Calculated properties

PBEsol run on cubic GaSb, -3.6% biaxial strain in the (001) plane, other dimensions held finished: calculated band gap = 0.4 eV; vs experiment: unstrained GaSb (ZnS type, F-43m): band gap = 0.7 eV (298 K)
PBEsol+D3 run on Cl3CsSr [No. 221], on the lattice of CsCdCl3 (remark: doubtful) finished: hole mass (harmonic mean over directions) = 0.768 m_e
PBEsol+DMFT at 600 K with a fixed double counting, paramagnetic run on Co3FeSe8 [No. 10], double counting: fixed, kelvin: 600 finished: paramagnet's gap by DMFT = 0.0 eV, mass enhancement by DMFT = 2.2, electronic heat capacity coefficient γ by DMFT, per formula unit = 53.8 mJ/(mol K²), paramagnet's largest lasting local moment along one axis by DMFT = 0.8 μB, largest instantaneous local moment along one axis by DMFT = 1.58 μB
a learned potential, quasi-harmonic to first order, on a structure that the potential relaxed and DFT didn't run on B6Be2Lu [No. 71] finished: thermal expansion along c at 300 K by a learned potential = 2.3 10⁻⁶/K
r2SCAN run on K2(BF4)Cl [P-4m2] finished: volume = 19 Å³/atom
RPBE+SOC run on HgMgS2 [No. 115], -3% uniaxial strain along [001], other dimensions held finished: mean electron mass = 0.18 m_e
r2SCAN run on CoLiSe2 [No. 164] finished: density = 5.60 g/cm³, energy above competing phases = 17 meV/atom, cohesive energy = 3.57 eV/atom
r2SCAN run on NaZnN [I4/mmm] finished: volume = 17 Å³/atom
r2SCAN run on Ge2O7Sr3 [No. 139], no spin finished: calculated band gap = 2.3 eV
the Bethe-Salpeter equation (on r2SCAN's bands) run on Ba2GeO6Si [No. 8] finished: binding energy of the lowest singlet exciton by the Bethe-Salpeter equation = 0.715 eV, height of the first bright exciton above the lowest singlet = 0.000 meV, total oscillator strength of the first bright exciton = 0.46 per nm³, height of the lowest singlet exciton above the lowest triplet = 170.3 meV
PET-MAD-S 1.6+D3(BJ) (machine-learned potential) run on AlN2Sc [No. 115], -0.8% biaxial strain in the (001) plane (remark: without LO-TO splitting) finished: top optical phonon = 700 cm-1
HSE06 run on BiCuS2 [No. 36] finished: calculated least direct gap = 1.62 eV; vs experiment: BiCuS2 (Pnma): band gap = 1.65 eV (approximate value)
PBEsol run on β-CuPd, at 20 GPa finished: phonon-limited resistivity at 300 K = 3 μΩ cm; vs experiment: CuPd (Pm-3m) at ambient pressure: resistivity = 5.48 μΩ cm (polycrystal, 295 K, resistometry)
PBE run on Al3Ga3PSb5 [No. 8] (remark: doubtful: it includes the strain energy of another functional's geometry) finished: energy of formation = -0.2 eV/atom
HSE06 run on Pa2ZrO5S2 [P3m1] finished: calculated least direct gap = 2.67 eV
r2SCAN run on CrP2 [Cmc21] finished: net moment = 0.0 μB/atom
r2SCAN run on CdKP [No. 194] finished: energy of formation = -0.5 eV/atom
r2SCAN run on IrZr3 [No. 121] finished: volume = 21 Å³/atom; vs experiment: volume = 20.59 Å³/atom (diffraction)
r2SCAN run on Co4Mn3Sn [No. 229] finished: volume = 12 Å³/atom
r2SCAN run on LiLuO2 [No. 141] finished: density = 7.50 g/cm³, energy above competing phases = 7 meV/atom, cohesive energy = 6.07 eV/atom
r2SCAN+rVV10 run on NaCrCl3 [P21/c] finished: largest atomic moment = 3.45 μB, magnetisation = 0.44 T, lead of parallel spins over the best other order = 8 meV per magnetic atom
LDA run on Ba3Zn2Cd [P-3m1] finished: energy of formation = -0.2 eV/atom
HSE06 run on LuTeI [Pmmn] finished: calculated least direct gap = 1.99 eV
r2SCAN+U run on F3FeNa4O2 [No. 11] (remark: the magnetic order is undecided) finished: largest atomic moment = 3.95 μB, magnetisation = 0.51 T, lead of parallel spins over the best other order = 0.0 meV per magnetic atom
PBE run on Na4PtCrSe4 [P21] finished: largest atomic moment = 3.34 μB, magnetisation = 0.00 T, lead of parallel spins over the best other order = -15 meV per magnetic atom
r2SCAN run on N3PaSb2U2 [No. 129] finished: volume = 20 Å³/atom
r2SCAN run on Al2BaSi2 [No. 63] finished: density = 3.43 g/cm³, energy above competing phases = 65 meV/atom, cohesive energy = 4.02 eV/atom, states at Fermi level = 0.15 per eV per atom
PBEsol+DMFT at 600 K with a fixed double counting, paramagnetic run on AlFe2Ti [No. 225], double counting: fixed, kelvin: 600 finished: paramagnet's gap by DMFT = 0.0 eV, mass enhancement by DMFT = 1.5, electronic heat capacity coefficient γ by DMFT, per formula unit = 20.8 mJ/(mol K²), paramagnet's largest lasting local moment along one axis by DMFT = 0.5 μB, largest instantaneous local moment along one axis by DMFT = 1.75 μB
PBEsol run on NiPt3 [No. 123] finished: largest atomic moment = 0.72 μB, magnetisation = 0.00 T, size of the spin polarisation at Fermi level = 0.0 %, lead of parallel spins over the best other order = -6 meV per magnetic atom
PBE run on Cl6K2MnV [No. 14] finished: density = 2.69 g/cm³, energy above competing phases = 33 meV/atom, cohesive energy = 3.45 eV/atom
r2SCAN run on CsCl-type CuSc finished: elastic constant C44 = 50.18 GPa, Drude plasma energy (mean over directions) = 5.532 eV, resistivity times mean free path, ρλ (mean over directions) = 9.389 10⁻¹⁶ Ω m², Poisson's ratio (Hill average) = 0.305, longitudinal speed of sound in a polycrystal = 5.369 km/s, transverse speed of sound in a polycrystal = 2.844 km/s
r2SCAN run on COSc2 [No. 166] finished: density = 2.99 g/cm³, energy above competing phases = 499 meV/atom, cohesive energy = 6.25 eV/atom